Within G₀W₀@r2SCAN, before the exciton, NaAg3HfTe4 in P-43m is found to have a calculated QP gap Eg (G₀W₀, no e–h interaction) of 2.68 eV.
Ba₂NiBi₅ in I4mm, tetragonal was studied in r2SCAN+rVV10, where its volume-normalised absorption cross-section of a small spherical particle in water over 400–700 nm equals 22 μm²/μm³ and its volume-normalised absorption cross-section of a small spherical particle in water over 700–1350 nm equals 4.8 μm²/μm³.
DyCo(CN)₆·4H₂O in Cmcm, orthorhombic was studied in r2SCAN+rVV10, where its shear elastic modulus equals 15.5 GPa, its Young's modulus equals 41.6 GPa, its Poisson's ratio equals 0.34, its mass density equals 2.48 g/cm³, its bulk modulus of elasticity equals 42.7 GPa and its universal anisotropy index A^U equals 0.51.
Zr4AlC2 in Cmcm was studied in r²SCAN, where its elastic tensor component C44 equals 82.0 GPa, its elastic tensor component C55 equals 118 GPa and its elastic tensor component C66 equals 140 GPa.
MnPt₆Sn in P4/mmm, tetragonal was studied in r²SCAN, where its B0 equals 221 GPa.
TaV₄Mo₅ in P4/mmm, tetragonal was studied in r²SCAN, where its E_f equals -0.12 eV per atom.
Hf2PtBe3 in P63/mmc was studied in GGA-PBEsol, where its mass density equals 11.89 g/cm³, its decomposition energy (negative if stable) equals 78 meV/atom and its density of states at the Fermi level equals 0.38 per eV per atom.
Within r²SCAN, Ba₃Pd₄Al₄ in Cmcm, orthorhombic is found to have a n(Ba 5p) per atom summed over filled states of 6.0, an occupied Ba 5p band centre relative to EF of -14.05 eV, a n(Pd 4d) per atom summed over filled states of 9.5, an occupied Pd 4d band centre relative to EF of -3.26 eV, a n(Al 3p) per atom summed over filled states of 2.4 and an occupied Al 3p band centre relative to EF of -2.78 eV.
HfGeO₄ in I4₁/amd, tetragonal (at 300 K) was studied in r²SCAN, where its cubic anharmonic force as a percentage of the harmonic force at classical thermal displacements equals 13, its 4ph percentage of the scattering rate of heat-carrying modes equals 4 and its percentage of lattice thermal conductivity from wave-like tunnelling equals 3.
Within r²SCAN, the (110) surface plane of TaRu₃ in Pm3̄m, cubic (top layer TaRu, then 2 Ru and, on the other side, top layer 2 Ru, then TaRu) is found to have a surface energy γ̄ (mean of top and bottom surfaces) of 2.80 J m-2 and a mean direction-averaged surface stress (tensile positive) of 2.2 N/m.
P-type transport in CaMg₂CrN₄ in Pmn2₁, orthorhombic was studied in r2SCAN + spin-orbit coupling, where its thermopower at 300 K for a doping level of 1e+18 cm⁻³ equals 711 μV/K, its thermopower at 300 K for a doping level of 1e+19 cm⁻³ equals 512 μV/K, its thermopower at 300 K for a doping level of 1e+20 cm⁻³ equals 316 μV/K and its thermopower at 300 K for a doping level of 1e+21 cm⁻³ equals 138 μV/K.
Within r²SCAN, Ba₂CaF₈ in C2/m, monoclinic is found to have a n(Ba 5p) per atom summed over filled states of 5.9, an occupied Ba 5p band centre relative to EF of -8.67 eV, a n(F 2p) per atom summed over filled states of 5.6 and an occupied F 2p band centre relative to EF of -1.77 eV.
2H-VS2 in P63/mmc was studied in r2SCAN+rVV10 shifted to the HSE06 gap, where its refractive index perpendicular to the c axis at 589 nm equals 3.83 and its nc(589 nm) equals 3.05.
Within MACE-MPA-0 (machine-learned potential), CrFe₄Pd in F4̄3m, cubic is found to have a V/N of 12.6 Å^3/atom.
Na₃VSe₄ in Pna2₁, orthorhombic was studied in r2SCAN+rVV10, where its mass density equals 3.69 g/cm³, its decomposition energy (negative if stable) equals 16 meV/atom and its cohesion energy equals 3.45 eV per atom.
A Hf vacancy neighboring an O vacancy in monoclinic HfO₂ in P2₁/c, monoclinic was studied in HSE (remark: v_Hf–v_O(-4) may not be converged; shallow levels aren't counted), where its lower limit of the stable charge-state range equals -4 e.
Within r²SCAN, Sc₂GeS in R3̄m, rhombohedral is found to have a (ρλ)_max (worst transport axis) of 43.7 ×10⁻¹⁶ Ω m².
Within GGA-PBEsol, GaAl2P3 in P3m1 (-1.2% biaxial strain in the (0001) plane) is found to have a V/N of 20.0 Å^3/atom.
the CoCr₂O₄(111) [Fd3̄m]/PtS₂(0001) [P3̄m1] interface was studied in r2SCAN+rVV10 with HSE06 band edges, where its valence band offset (CoCr₂O₄ relative to PtS₂) equals -1.14 eV and its conduction band offset (CoCr₂O₄ relative to PtS₂) equals 1.51 eV.
Within GGA-PBEsol, the (112̄3) surface plane of TiTaRe₂ in R3̄m, rhombohedral is found to have a γ_surf of 3.62 J m-2.
Within r2SCAN+rVV10, RbTl₅Br₆ in C2/m, monoclinic is found to have an elastic tensor component C44 of 15.5 GPa, an elastic tensor component C55 of 15.5 GPa, an elastic tensor component C66 of 8.8 GPa, an elastic tensor component C15 of -9.5 GPa, an elastic tensor component C25 of 9.5 GPa and an elastic tensor component C35 of 0.0 GPa.
Y₄N in C2/c, monoclinic was studied in r²SCAN, where its calculated band-gap energy equals 0.00 eV.
Within r²SCAN, Fe₃ZnN in R3̄m, rhombohedral is found to have a magnetization M of 0.00 μB/atom. When Fe3ZnN (Pm-3m) is measured, the saturation moment per atom is 0.9576 μB (5 K, magnetometry).
Tl₃Cd₂MnF₉ in P3̄m1, trigonal was studied in r2SCAN+U, where its E_f equals -2.37 eV per atom.